Computed values

DFT (LDA) gives c-BN a volume of 5.8 Å^3/atom. In experiments on it, the volume is 5.91 Å³/atom (diffraction).